Simulation summary

Q: What does CCSD(T) embedded in RPA+ give for V<sub>F</sub> migration in CaF<sub>2</sub> (fluorite-type, 1+ charge state)?
A: The migration barrier (one hop, over the shortest distance, 2.72 Å) is 0.29 eV.

Task: estimate the r2SCAN + spin-orbit coupling result for holes in RbAlAs2O7 in P-1 (remark: The holes are so heavy that they may hop rather than move in bands, which the calculation assumes).
Answer: Seebeck coefficient at 900 K (doping 1e+18 per cm³) 792 μV/K, Seebeck coefficient at 900 K (doping 1e+19 per cm³) 594 μV/K, Seebeck coefficient at 900 K (doping 1e+20 per cm³) 395 μV/K and Seebeck coefficient at 900 K (doping 1e+21 per cm³) 194 μV/K

Task: estimate the HSE06+D3(BJ) result for monoclinic Cu<sub>2</sub>N<sub>2</sub>C<sub>2</sub>SO in Pm, monoclinic.
Answer: calculated band gap 3.17 eV

Q: What does r2SCAN give for KFeO2 in R3?
A: The volume is 18.0 Å³ per atom.
In experiments on KFeO2 (Pbca), the volume is 15.55 Å³/atom (diffraction).

Q: What does r2SCAN give for NiGe4 in I4/mmm?
A: The interband ε2 (0.5 eV) is 52, the interband ε2 (0.75 eV) is 56, the interband ε2 (1 eV) is 60, the interband ε2 (1.25 eV) is 42, the interband ε2 (1.5 eV) is 35 and the interband ε2 (2 eV) is 29.

Task: estimate the r2SCAN+rVV10 result for tetragonal NbF<sub>4</sub> in I4/mmm, tetragonal.
Answer: electron density of states mass 4.8 m_e, effective density of conduction states at 300 K 2.6e+20 per cm³, distance to the next conduction band of its spin 0.00 eV, hole mass 5.6 m_e, hole density of states mass 13 m_e and effective density of valence states at 300 K 1.1e+21 per cm³

Task: estimate the r2SCAN result for tetragonal SnPd<sub>4</sub>BaP<sub>2</sub> in P4/mmm, tetragonal.
Answer: field gradient Vzz (P) -2.21 ×10²¹ V/m² and field gradient's asymmetry (P) 0.00

Q: What does HSE12 give for trigonal SnLiRbF<sub>6</sub> in P312, trigonal?
A: The calculated smallest direct gap is 8.704 eV.

Task: estimate the r2SCAN result for Bi2WO6 in P42/mnm (remark: has imaginary modes; without LO-TO splitting).
Answer: highest zone-center phonon 806 cm⁻¹
When Bi2WO6 (orthorhombic Aurivillius, Pca21) is measured, the highest zone-centre phonon is 816 cm⁻¹ (powder, 300 K, Raman).

Q: What does r2SCAN give for La2NiAu3 in Pmm2?
A: The field gradient Vzz (Ni) is -5.85 ×10²¹ V/m², the field gradient's asymmetry (Ni) is 0.72, the quadrupole coupling size (Ni) is 22.9 MHz and the highest NQR line (Ni) is 12.4 MHz.

Task: estimate the r2SCAN result for tetragonal Zn<sub>2</sub>MnBa<sub>2</sub>As<sub>2</sub>O<sub>2</sub> in I4/mmm, tetragonal.
Answer: bulk modulus 68 GPa

Task: estimate the a hybrid's calculation of manganese's light (HSE06 ΔSCF on r2SCAN+U's structure, scaled to measurement) result for rhombohedral MgLa<sub>2</sub>SiO<sub>6</sub> in R-3, rhombohedral.
Answer: energy of Mn²⁺'s emission 1.53 eV

Q: What does r2SCAN give for amorphous Si78Ca22 oxynitride with 70% N (remark: a learned potential made the glass)?
A: The static dielectric constant is 9.377.

Task: estimate the r2SCAN+rVV10 result for R-3m Pt3Te4(0001) on I41/amd ZrSiO4(100) (remark: this method failed a lab check: work of separation).
Answer: work of separation 0.37 J/m²

Task: estimate the r2SCAN result for hexagonal CdKP<sub>3</sub>O<sub>9</sub> in P-6c2, hexagonal.
Answer: field gradient Vzz (P) -7.59 ×10²¹ V/m² and field gradient's asymmetry (P) 0.89

Task: estimate the r2SCAN+rVV10 result for monoclinic C<sub>18</sub>H<sub>14</sub>N<sub>4</sub>OS in P2<sub>1</sub>, monoclinic.
Answer: mean Bader basin volume (C) 10.0 Å³, mean Bader basin volume (H) 6.2 Å³, mean Bader basin volume (O) 18.3 Å³, mean Bader basin volume (N) 13.4 Å³ and mean Bader basin volume (S) 24.0 Å³